Ca2La3Sn3 (P63/mcm), neutral La vacancy, 32-atom cell, from the pure elements
functional: MACE-MPA-0 (machine-learned potential)
E_form: 2.24 eV

Mg2PoS (I-42d)
functional: r²SCAN+rVV10
electron effective mass: 0.18 m_0

LaSr3 (P-6m2)
functional: DFT-r2SCAN
formation energy per atom: 0.05 eV/atom

tetragonal lanthanum oxybromide (001)/orthorhombic palladium diselenide (001)
functional: r²SCAN+rVV10
work of separation: 0.344 J/m2
shortest interatomic distance across the interface: 3.43 Å
interface dipole barrier: 0.0558 eV

Cs2F6Tc (P-3m1), evaluated at temperature T = 300 K
functional: DFT-r2SCAN
κ_L,a: 1.1 W m-1 K-1
lattice thermal conductivity κ_l in the b direction: 1.1 W m-1 K-1
phonon thermal conductivity parallel to c: 0.81 W m-1 K-1

CuInPdSc (F-43m)
functional: DFT-r2SCAN
elastic shear modulus: 41.3 GPa
Young's modulus: 111 GPa
transverse contraction ratio: 0.35
ρ_calc: 8.11 g/cm³
K: 119 GPa
A^U: 1.7

HoP5 (P21/m), at 600 K
functional: DFT-r2SCAN
κ_L,a: 3.0 W m-1 K-1
lattice thermal conductivity κ_l in the b direction: 4.4 W m-1 K-1
phonon thermal conductivity parallel to c: 3.8 W m-1 K-1

Zn2SnSiAs4 (I-4)
functional: r²SCAN+SOC
remark: The undoped crystal's own electrons and holes change the coefficient by 10 μV/K or more up to 10¹⁸ per cm³ at 900 K, and the second set's often at heavier doping and lower temperature too. Those values hang on the gap, and on giving electrons and holes the same relaxation time. r2SCAN usually makes a gap too narrow. HSE06 gives these bands a gap of 1.31 eV
electrical conductivity per relaxation time σ/τ of the undoped material at 600 K: 0.00057 ×10¹⁸ per Ω m s
electrical conductivity per relaxation time σ/τ of the undoped material at 900 K: 0.021 ×10¹⁸ per Ω m s

SmIrSb (Pnma), (100) surface, ending in Sm over Sb
functional: DFT-r2SCAN
out-of-plane displacement of outer samarium atoms (positive away from the slab centre): -0.34 Å

Si3Y2Zn (Imm2)
functional: DFT-r2SCAN
average Y Bader charge: 1.62 e
average Zn Bader charge: -0.60 e
average Si Bader charge: -0.88 e

AlInNSb (P-4m2)
functional: DFT-r2SCAN
V/N: 20.1 Å^3/atom

Al3CoNiRhZr3 (P-6)
functional: DFT-r2SCAN
net magnetization: 0.050 T
spin polarization at the Fermi level: 12 %

Zr6C2B (P-31m)
functional: DFT-PBEsol
V/N: 17.3 Å^3/atom

C12H15N3O (P-1)
functional: r²SCAN+rVV10
EFG V_zz (O): -12.3 ×10²¹ V/m²
η_Q(O): 0.87
O NQCC (absolute value): 7.63 MHz
highest O NQR frequency: 2.06 MHz

ordered Be3As0.5P1.5 (I41md)
functional: DFT-r2SCAN
V/N: 13.6 Å^3/atom

CdCl2F2Rb2 (I4/mmm)
functional: BEEF-vdW
formation energy per atom: -2.25 eV/atom

cubic perovskite CsF3Yb (Pm-3m)
functional: DFT-r2SCAN
K/μ: 1.98
longitudinal acoustic velocity: 3.83 km/s
transverse sound velocity: 2.10 km/s
average sound velocity: 2.34 km/s
Debye temp.: 260 K
lower limit of lattice thermal conductivity: 0.62 W m-1 K-1

huntite-type Al3B4O12Y, point defect V_O, on the 18f position with (x, y, z) = (0.03, 0.82, 0.19)
functional: DD-RSH-CAM
(0/+2) charge transition level above the VBM: 5.75 eV
(0/+2) charge transition level below the CBM: 3.89 eV

SrB2S4 (Cc)
functional: DFT-r2SCAN
hull distance: 9 meV atom⁻¹
E_coh: 4.81 eV/atom
ρ_calc: 2.79 g/cm³

InNi2Ti (P4/mmm)
functional: DFT-r2SCAN
ratio of absorption cross-section to particle volume for a small sphere suspended in water at wavelengths of 400 to 700 nm: 10 μm²/μm³
ratio of absorption cross-section to particle volume for a small sphere suspended in water at wavelengths of 700 to 1350 nm: 5.7 μm²/μm³

MgO4W (I41/a)
functional: PET-OMat-S (machine-learned potential)
V/N: 11.4 Å^3/atom
expt.: MgO4W (P2/c): volume = 10.98 Å³/atom (diffraction)

HgAs (R-3m)
functional: r²SCAN+rVV10 shifted to the HSE06 gap
calculated absorption onset relative to the band gap: 0.95 eV
direct optical absorption onset E_onset at 10 μm⁻¹: 1.69 eV
direct absorption coefficient at 589 nm: 29 per μm
theoretical maximum power conversion efficiency of a 0.5 μm thick solar cell from direct absorption: 6.6 %

Ba3In3Rh (C2/m)
functional: DFT-r2SCAN
formation energy per atom: -0.52 eV/atom

As2Co3Sr (P-1)
functional: DFT-r2SCAN
D(E_F): 0.43 per eV per atom

Co5FeGa4 (P4/mmm)
functional: DFT-PBEsol
plasma frequency of the majority-spin carriers: 3.2 eV
majority-spin DOS at E_F: 0.25 per eV per atom
EPC constant λ (majority spin): 0.21
spin-resolved λ_tr for the majority channel: 0.19
ħω_p (minority spin): 1.5 eV
minority-spin DOS at E_F: 0.17 per eV per atom

B3Ir2 (10-10) surface (P63/mmc), 5.4 Å slab
functional: HSE12
average DOS within approximately ±0.2 eV of the Fermi level: 0.086 states/eV per atom

Ga4NiPt (P4/mmm)
functional: DFT-r2SCAN
dip position in the reflection spectrum: 480 nm
reflectance at the local minimum of the reflection spectrum: 45 %

ScPdAl3 (Pnma)
functional: DFT-r2SCAN
elastic stiffness constant C44: 64.6 GPa
elastic stiffness constant C55: 31.0 GPa
elastic stiffness constant C66: 55.6 GPa

Cl3FrMn (P63/mmc)
functional: r²SCAN+U+rVV10
formation energy per atom: -1.96 eV/atom

TaPdNiTe3, neutral Pd-on-Ni antisite in a sheet, 36-atom cell
functional: DFT-PBEsol
out-of-plane distance between the outermost atoms: 4.079 Å
mean radial shift ⟨Δr⟩ of the defect's first neighbours (negative if inward): 0.070 Å
max. displacement of host atoms: 0.233 Å

tetragonal bismuth oxytelluride (103)/trigonal BaMg2P2(0001)
functional: r²SCAN+rVV10
work of separation: 1.02 J/m2
shortest interatomic distance across the interface: 1.96 Å
interface dipole barrier: 0.55 eV

Al2MgO4 (Imma)
functional: DFT-HSE06
calculated electronic band gap: 6.64 eV